rutile-type RhO2, (110)-plane biaxial strain: -4.5% / GGA-PBE / mean atomic volume: 10.0 Å3/atom
iridium gallium germanide Ir2GaGe [Fm-3m] / GGA-PBEsol / magnetic moment: 0.00 μB per atom
InLiSi2N4 [Pc] / r²SCAN / density: 4.48 g cm⁻³ / formation energy ΔE_cp relative to the most competing phases: -4 meV/atom / energy of cohesion: 5.08 eV per atom
lanthanum nickel antimonide La8Ni2Sb5 [I-4] / r²SCAN / density: 6.61 g cm⁻³ / energy of cohesion: 4.61 eV per atom / electronic DOS g(E_F): 0.87 per eV per atom
ordered TlI0.5Br0.5 [I41/amd] / r²SCAN / density: 6.27 g cm⁻³ / formation energy ΔE_cp relative to the most competing phases: 12 meV/atom / energy of cohesion: 2.54 eV per atom
intermetallic GaIn2 [Fm-3m] / r²SCAN (remark: doubtful) / avg. Fermi velocity v_F: 11.79 10⁵ m/s
lithium nickel silver oxide Li3Ni3AgO8 [R-3m], (0001)-plane biaxial strain: +2% / SevenNet-l3i5 (machine-learned potential) / energy relative to the unstrained structure: 4.548 meV/atom / mean in-plane stress σ_∥ (positive = tensile): 3.597 GPa
Sn2InIBr4 [I4/mcm] / r2SCAN+rVV10 / DOS effective mass of electrons m_de: 0.93 mₑ / lightest principal electron mass: 0.18 mₑ / energy separation to the next conduction band at the CBM: 1.34 eV / hole density-of-states effective mass: 1.45 mₑ / lowest hole effective mass in any crystal direction: 0.48 mₑ / highest hole effective mass in any crystal direction: 1.20 mₑ
HgGaI3Br [P-1] / optB86b-vdW / density: 5.53 g cm⁻³ / formation energy ΔE_cp relative to the most competing phases: -4 meV/atom
rock salt ZrN / DFT-LDA / mean atomic volume: 11.5 Å3/atom; vs experiment: volume = 11.99 Å³/atom (diffraction)
Zn2Co2O2TeSe [P3m1], 1/1 SL / LDA+U / magnetic moment: 0.70 μB per atom
Mo4Cu2Gd2K3O20 [P1] / r²SCAN (remark: the magnetic order is undecided) / largest atomic magnetic moment: 6.88 Bohr magnetons / μ_0M: 0.36 T / absolute DOS spin polarization at E_F: 100 % / energy of the lowest non-ferromagnetic order relative to the ferromagnetic state: 0.0 meV per magnetic atom
lanthanum indium iodide LaIn2I5 [P21/m] / r2SCAN+rVV10 / minimum CB to CB+1 separation ΔE_min around the CBM: 0.02 eV / minimum splitting between the top two valence bands near the VBM: 0.00 eV / abs(E_c↑ − E_c↓): 0.00 eV / magnitude of the exchange splitting of the valence band edge: 0.00 eV / mean in-plane effective mass of holes m_h*: 0.35 mₑ
rubidium manganese oxide RbMn3O6 [C2/m] / r²SCAN / largest atomic magnetic moment: 3.18 Bohr magnetons / energy of the lowest non-ferromagnetic order relative to the ferromagnetic state: -14 meV per magnetic atom
zinc cobalt oxide ZnCo2O3 [Cc] / r²SCAN / magnetic moment: 0.00 μB per atom
calcium cadmium arsenide Ca2CdAs2 [Cmc21] / HSE / calculated minimum direct band gap: 1.58 eV; vs experiment: band gap = 1.0 eV (UV/vis absorption)